* Ga$_{2}$Pt$_{2}$Na [P4/mbm]: r²SCAN worst-axis ρ$_{0λ}$ 15.5 ×10⁻¹⁶ Ω m²
* Al$_{3}$K$_{4}$Si$_{3}$O$_{12}$ [P$\bar{4}$3n], at 600 K: r²SCAN median MFP of heat-carrying phonons 7.8 nm, median group velocity of heat-carrying phonons 3.3 km/s, τ$_{median}$ of heat-conducting phonons 2.0 ps
* C16H12N2 [P21/c]: r2SCAN+rVV10 volume 9.6 Å³ per atom
* orthorhombic strontium hydride: optB86b-vdW E$_{form}$ -0.65 eV/atom [measured: formation enthalpy -177 kJ/mol]
* Bi$_{4}$La$_{3}$Ca [Pm$\bar{3}$m]: r2SCAN+rVV10 lightness in the CIE L*a*b* color space 64, CIE a* 2, yellowness (b*) -6, CIE 1976 a,b chroma 6
* crystalline TiWN$_{2}$/a-HfO$_{2}$ stack: r2SCAN with HSE06 band edges (remark: a learned potential made the glass; doubtful) hole Schottky barrier 4.351 eV
* rhombohedral LAO: HSEsol shear modulus (isotropic average) 107 GPa, E$_{iso}$ 275 GPa, orientation-averaged Poisson's ratio 0.283, C11 358 GPa, C12 156 GPa, C13 112 GPa [measured: C11 337 GPa (Brillouin scattering and ultrasound), C12 151 GPa (Brillouin scattering and ultrasound), C13 93 GPa (Brillouin scattering and ultrasound)]
* orthorhombic ScAlO$_{3}$(110) on rhombohedral Ga$_{2}$O$_{3}$(0001): r2SCAN+rVV10 work of separation W$_{sep}$ 2.01 J/m^2, shortest interatomic distance across the interface 1.90 Å, interfacial dipole shift -0.88 eV
* Ca$_{4}$N$_{2}$HI [R$\bar{3}$m]: MS-B86bl calculated E$_{gap}$ 2.41 eV
* Na3Ni2CoO6 [C2/m]: r2SCAN+U Θ$_{CW}$ 98 K
* CuP$_{3}$O$_{8}$ [C2/m], hole transport: r2SCAN with spin–orbit coupling (remark: The holes are so heavy that they may hop rather than move in bands, which the calculation assumes) thermopower at room temperature for a doping level of 1e+18 cm⁻³ 806 uV/K, thermopower at room temperature for a doping level of 1e+19 cm⁻³ 607 uV/K, thermopower at room temperature for a doping level of 1e+20 cm⁻³ 408 uV/K, thermopower at room temperature for a doping level of 1e+21 cm⁻³ 206 uV/K
* KZnAs [P-6m2], at 300 K: r2SCAN+rVV10 phonon thermal conductivity in the a direction inside one 100 nm grain 4.1 W/m-K, b-axis lattice thermal conductivity of a single 100 nm grain 4.1 W/m-K, intragranular κ$_{lat}$ along the c axis (grain size 100 nm) 1.1 W/m-K
* Ru$_{2}$MgO$_{6}$ [P4$_{2}$/mnm]: r2SCAN shifted to the HSE06 gap n$_{o}$(589 nm) 3.34, refractive index at 589 nm for light polarized along c 4.81
* CmVO$_{4}$ [I4$_{1}$/amd]: r2SCAN+U E$_{form}$ -3.10 eV/atom
* Ca$_{2}$GeP$_{2}$ [Cmc2$_{1}$]: r²SCAN (remark: signs depend on the cell's orientation) electronic EO coefficient r$_{33}$^el -3.51 pm/V, electronic EO coefficient r$_{51}$^el -0.65 pm/V, electronic EO coefficient r$_{42}$^el -0.67 pm/V, electronic EO coefficient r$_{23}$^el -0.66 pm/V, electronic EO coefficient r$_{13}$^el -0.56 pm/V
* CH$_{8}$N$_{3}$O$_{4}$PS [C2/c]: r2SCAN+rVV10 valence-band separation E$_{v1}$ − E$_{v2}$ 0.00 eV
* YScCmSbO$_{7}$ [Imma]: r²SCAN energy above the convex hull 0.0 meV per atom, E$_{coh}$ 6.28 eV/atom, crystal density 7.17 g/cm³, net magnetic moment 0.00 μB per formula unit, formation energy per atom including spin-orbit coupling -3.145 eV/atom
* Ca3Cr2H12 [P-3m1]: r²SCAN m$_{e}$* in the ab plane 3.9 m_0, electron effective mass along [001] 13 m_0
* Ga$_{3}$Nb$_{4}$Sc$_{2}$C$_{3}$ [C2/c]: r²SCAN per-atom electron population of the occupied Sc(3d) states 1.8, mean energy of the filled scandium 3d states measured from the Fermi level -2.45 eV, per-atom electron population of the occupied Nb(4d) states 4.1, mean energy of the filled niobium 4d states measured from the Fermi level -3.17 eV, per-atom electron population of the occupied Ga(4s) states 1.1, mean energy of the filled gallium 4s states measured from the Fermi level -6.62 eV
* BiSn$_{3}$Pd$_{4}$Sr$_{2}$ [P$\bar{4}$m2]: r²SCAN mean Bader atomic volume of strontium 20.0 Å^3, mean Bader atomic volume of palladium 24.3 Å^3, mean Bader atomic volume of tin 24.7 Å^3, mean Bader atomic volume of bismuth 28.0 Å^3
* ordered Mg$_{0.2}$Zn$_{0.8}$S$_{0.8}$Se$_{0.2}$ [R3m]: GGA-PBEsol effective mass of electrons 0.17 m_0
* Cu$_{3}$Ca$_{2}$Ge$_{2}$ [C2/m]: r²SCAN C$_{11}$ 130 GPa, C$_{12}$ 48.2 GPa, C$_{13}$ 32.6 GPa, C$_{22}$ 147 GPa, C$_{23}$ 43.3 GPa, C$_{33}$ 121 GPa
* GaZn$_{2}$NaS$_{4}$ [I$\bar{4}$2m]: r2SCAN shifted to the HSE06 gap n$_{o}$(589 nm) 2.28, refractive index at 589 nm for light polarized along c 2.27
* In$_{3}$CuP$_{2}$Te$_{2}$ [P$\bar{4}$m2], Mg$_{In}$ center, site 1d at 0 0 0.5, in the growth that favours it most: r2SCAN+rVV10 with HSE06 band edges formation energy (E$_{F}$ = E$_{g}$/2) 0.56 eV
* Rh$_{6}$NiV [I4/mmm]: r²SCAN C$_{11}$ 411 GPa, C$_{12}$ 203 GPa, C$_{13}$ 204 GPa, C$_{33}$ 393 GPa, C$_{44}$ 173 GPa, C$_{66}$ 182 GPa
* PbPuV2O8 [C2/m]: r²SCAN energy above the convex hull 27 meV per atom, E$_{coh}$ 5.77 eV/atom, crystal density 5.77 g/cm³, formation energy per atom including spin-orbit coupling -2.581 eV/atom
* RuI$_{2}$Cl$_{2}$ [Cmmm]: r2SCAN+rVV10 local magnetic moment on Ru 0.58 μ_B
* ordered FrRbAg$_{2}$Te$_{1.5}$Se$_{0.5}$ [Cm]: PET-MAD-S 1.6+D3(BJ) (machine-learned potential) incompressibility 26 GPa
* AmSc$_{2}$Ba$_{3}$O$_{9}$ [P$\bar{3}$m1]: r²SCAN m$_{e}$* in the ab plane 7.7 m_0, electron effective mass along [001] 12 m_0
* Na3MgIn3Br8 [R-3m]: r2SCAN+rVV10 per-atom electron population of the occupied In(5s) states 1.9, centroid of the occupied In 5s PDOS (E$_{VBM}$ = 0) -2.51 eV, per-atom electron population of the occupied In(5p) states 0.8, per-atom electron population of the occupied Br(4p) states 5.6, centroid of the occupied Br 4p PDOS (E$_{VBM}$ = 0) -2.50 eV
* V$_{2}$NbKO$_{8}$ [Pnma]: r²SCAN energy above the convex hull 0.0 meV per atom, E$_{coh}$ 5.93 eV/atom, crystal density 3.30 g/cm³
* Cu$_{4}$CaSi$_{2}$ [Cmmm]: r²SCAN incompressibility 109 GPa